DFT (r2SCAN) gives Mg₂Ga₂Al [P4/mbm] a nearest-neighbour spacing d(Ga–Ga) of 2.53 Å, a dNN(Ga–Al) of 2.62 Å and a dNN(Mg–Ga) of 2.80 Å.
r2SCAN+U gives Rb₅Ce₂F₁₂ [C2/m] an average Bader volume of Rb of 26.5 Å³, an average Bader volume of Ce of 15.4 Å³ and an average Bader volume of F of 16.4 Å³.
DFT (r2SCAN) gives BaAl₄O₇ [C2/c] (at 600 K) a frequency at which the normalised accumulated lattice thermal conductivity for 100 nm crystallites reaches 50% of 135 cm⁻¹ and a frequency at which the normalised accumulated lattice thermal conductivity for 100 nm crystallites reaches 90% of 518 cm⁻¹.
r2SCAN0 gives spinel cadmium indium sulfide (remark: of the electrons alone, at long wavelengths) a refractive index (RI) of 2.40 and a birefringence Δn of 0.000. Measurements on it find a refractive index of 2.55.
r2SCAN+rVV10 gives C₈H₆Mn₂O₆S₃ [P2₁/m] an electron band mass of 2.00 m0.
hybrid DFT (HSE06) gives Ba₃Zn₂Sn₄ [C2/m] (+1% biaxial strain in the (001) plane) a V/N of 33 Å³ per atom.
HSE06 with spin-orbit coupling where it matters, over all directions predicts that NiSnBr₆ [P3̄1c] (remark: without spin-orbit coupling) has an electron band mass of 1.26 m0.
r2SCAN+rVV10 gives a-Se₀.₉₁In₀.₀₉ (remark: a learned potential made the glass; this method failed its lab check; its conductivities tend to be low) an Allen–Feldman thermal conductivity κAF at T = 600 K of 0.137 W/m·K.
r2SCAN with HSE06 band edges predicts that interstitial O in Bi4Ta2O11 [P-1] (remark: further charges may be stable) has a zero-phonon line (ZPL) for electron capture at q = -1 of 2.97 eV, a Franck–Condon shift for electron capture at charge -1 of 1.45 eV, an average phonon energy for electron capture in charge state -1 of 51 meV, a classical electron capture barrier for charge state -1 of 0.39 eV, a luminescence peak if a centre of charge -1 captures an electron radiatively of 1.51 eV and a spectral width of the emission at T = 300 K (e⁻ capture, initial q = -1) of 0.74 eV.
r2SCAN+rVV10 predicts that Sr₂GaBiSb [Pmmn] has a 400–700 nm absorption cross section per volume of a sphere in water in the small-particle limit of 16 μm²/μm³ and a 700–1350 nm absorption cross section per volume of a sphere in water in the small-particle limit of 5.7 μm²/μm³.
r2SCAN+rVV10 gives AgHg₂GaTe₄ [I4̄2m] a compression modulus of 46 GPa.
r2SCAN+rVV10 predicts that gratonite Pb₉As₄S₁₅ has a distance to the convex hull of 3 meV/atom, a cohesive energy of 3.58 eV atom⁻¹, a mass density of 6.17 g/cm³ and a formation enthalpy with spin-orbit coupling of -0.423 eV atom⁻¹. In the lab, Pb9As4S15 (R3m) shows a density of 6.22 g/cm³ (gratonite, specific gravity of mineral).
DFT (r2SCAN) predicts that Ti₅Ge₂Bi [I4/mcm] has a compression modulus of 126 GPa.
DFT (r2SCAN) predicts that Y₅MgS₆ [C2/m] has an elastic tensor component C11 of 161 GPa, an elastic tensor component C12 of 54.1 GPa, an elastic tensor component C13 of 70.0 GPa, an elastic tensor component C22 of 158 GPa, an elastic tensor component C23 of 73.6 GPa and an elastic tensor component C33 of 141 GPa.
DFT (r2SCAN) predicts that Sr₆CaHf(BO₃)₆ [R3̄] has an αV/3 at 100 K of 9.9 ppm/K, an αV/3 at 200 K of 14.3 ppm/K, an αV/3 at 300 K of 15.9 ppm/K, an αV/3 at 400 K of 16.6 ppm/K, an αV/3 at 500 K of 17.0 ppm/K and an αV/3 at 700 K of 17.5 ppm/K.
r2SCAN+rVV10 predicts that manganese ditelluride (MnTe₂) [Cmcm] has an average DOS within approximately ±0.4 eV of the Fermi level of 0.269 states/eV per atom and a largest local spin magnetic moment μ_spin of 3.656 Bohr magnetons. In the lab, MnTe2 (Pa-3) shows an ordered moment of 4.28 μB (for Mn, 4 K, neutron diffraction).